At the r2SCAN+rVV10 level, CsGdSiS₄ (P2₁2₁2₁, #19) (at 600 K) shows a lattice thermal conductivity along the a axis of 0.57 W/mK, a LTC along the b-axis of 0.81 W/mK and a κL along c of 0.32 W/mK.
According to G0W0@HSE06 with spin-orbit coupling, CdSnAs (P-3m1) (start: HSE06) has a G0W0 class margin of 0.22 eV.
According to DFT-r2SCAN, LaSc₂ (R3̄m, #166) has a density of states at the Fermi level of 1.30 per eV per atom.
According to r2SCAN+rVV10 with HSE06 band edges, the TiN(110)–monolayer antimonene interface (remark: the sheet didn't stay whole; this method failed a lab check: a barrier's change between two contacts, against spectra) has an electron barrier height of 0.75 eV and a hole barrier height of 0.719 eV.
When HfB2 (P6/mmm) is measured, the linear thermal expansion coefficient is 6.39 10⁻⁶/K (polycrystal, in the basal plane, 298 to 1023 K, high-temperature X-ray diffraction) and the linear thermal expansion coefficient is 6.81 10⁻⁶/K (along c, 300 to 1000 K, X-ray diffraction). According to DFT-r2SCAN, AlB2-type hafnium diboride (P6/mmm, #191) has an αa (300 K) of 4.4 ppm/°C, a coefficient of linear thermal expansion (CLTE) parallel to b at 300 K of 4.4 ppm/°C and an axial thermal expansivity αc at 300 K of 6.2 ppm/°C.
According to DFT-r2SCAN, Mg₃Sb (Pm3̄m, #221) has an interband contribution to ε2 at 0.5 eV of 19, an interband contribution to ε2 at 0.75 eV of 22, an interband contribution to ε2 at 1 eV of 51, an interband contribution to ε2 at 1.25 eV of 37, an interband contribution to ε2 at 1.5 eV of 32 and an interband contribution to ε2 at 2 eV of 10.
At the r2SCAN+SOC level, La₄CoAg₃ (P4/mmm, #123) shows a m_orb(Co) for M ∥ c of 0.068 μ_B and a Co orbital moment for magnetization along the a axis of 0.067 μ_B.
According to r2SCAN+U, K3FeAs2O6 (P-3m1) has a ⟨μ_spin(Fe)⟩ including induced moments of 5 μ_B.
According to DFT-r2SCAN, Re₈OsIr(001) (Amm2, #38) has an E_surf of 3.1 J m-2.
At the DFT-r2SCAN level, a neutral vacant scandium site in ScNbCo₄ (F4̄3m, #216) (24-atom cell, from the pure elements) shows a formation energy of 2.4 eV.
According to rev-vdW-DF2, GaBiS (C2/m, #12) has a formation enthalpy of -0.4 eV/atom.
According to r2SCAN+SOC, Sr₃OTe₂ (C2/c, #15) has a valence-band spin-splitting energy of 0.00 meV, a k-linear spin-splitting coefficient of the valence band of 0.00 eV Å, a spin splitting ΔCB of 0.00 meV and a conduction-band spin-splitting coefficient α of 0.00 eV Å.
According to DFT-r2SCAN, K3B3O4(OH)4·2H2O (Cmc21) has a hole mass parallel to the c-axis of 8.7 mₑ.
At the DFT-HSE06 level, Nb₃Pt₅ (P4/mmm, #123) shows a theoretical E_gap of 0.0 eV.
At the r2SCAN+rVV10 with HSE06 band edges level, F on Te's site in Mg2TeSe (I-42d) shows a zero-phonon energy for hole capture at a centre of charge 0 of 2.46 eV, a lattice reorganization energy λ (h⁺ capture, initial q = 0) of 1.13 eV, a mean phonon energy ħω for hole capture at q = 0 of 23 meV, a Huang–Rhys factor (lower bound) for hole capture in the 0 charge state of 49.6, a classical barrier for nonradiative hole capture in charge state 0 of 0.39 eV and a vertical emission energy for radiative hole capture by the 0 state of 1.33 eV.
At the DD-RSH-CAM level, magnesium-site aluminum in Cu₂MgSiSe₃S (Cm, #8) shows a (+1/0) donor level above the valence band of 2.48 eV, a (+1/0) donor level below the conduction band of 0.38 eV, a (0/-1) acceptor level above the valence band of 2.84 eV and a (0/-1) acceptor level below the conduction band of 0.01 eV.
According to DFT-r2SCAN, CaYPt₄Sn₂ (P6̄m2, #187) has a V/N of 20 Å3/atom.
According to DFT-r2SCAN, La₄Ag₃Ga₂ (P3̄m1, #164) has a CIELAB lightness of 83, a CIELAB red-green coordinate a* of 0.00, a colour coordinate b* of 8 and a CIE 1976 a,b chroma of 8.
According to PET-OMat-S (machine-learned potential), ZnCd3Sb8 (P1) has a V/N of 36 Å3/atom.
According to r2SCAN shifted to the HSE06 gap, AgInTeS₄ (Imma, #74) has a long-wavelength limit of the optical refractive index n∞ of 3.24, an electronic contribution to the dielectric constant of 10.5, a real part of the complex refractive index at 589 nm of 3.94, a long-wavelength birefringence of 0.124, a refractive-index anisotropy at 589 nm of 0.585 and an absorption threshold for vertical transitions at α = 1 μm⁻¹ of 1.53 eV.
According to DFT-r2SCAN, ScCuSn (P6₃mc, #186) has a Cu quadrupolar coupling constant CQ (absolute value) of 1.89 MHz, a highest nuclear quadrupole resonance frequency of copper of 0.943 MHz, an electric field gradient Vzz at Sn of 6.82 ×10²¹ V/m² and a Sn-site field-gradient asymmetry parameter of 0.00.
According to DFT-HSE06, K₂SiO₃ (potassium metasilicate) (Cmce, #64) has a theoretical smallest valence-to-conduction band separation at the same k-point of 6.08 eV and a theoretical SOC-corrected band gap of 6.08 eV.
At the DFT-PBEsol level, FeRuCo₁₆ (C2/m, #12) shows a V/N of 11 Å3/atom.
At the PBEsol+DMFT level, iron-site gold (12-fold site) in Fe₅Al₈ (I4̄3m, #217) (1 in 10) shows a largest local d moment surviving at long times in the paramagnet of 1.521 μ_B and a max. d-shell μ_inst of 2.145 μ_B.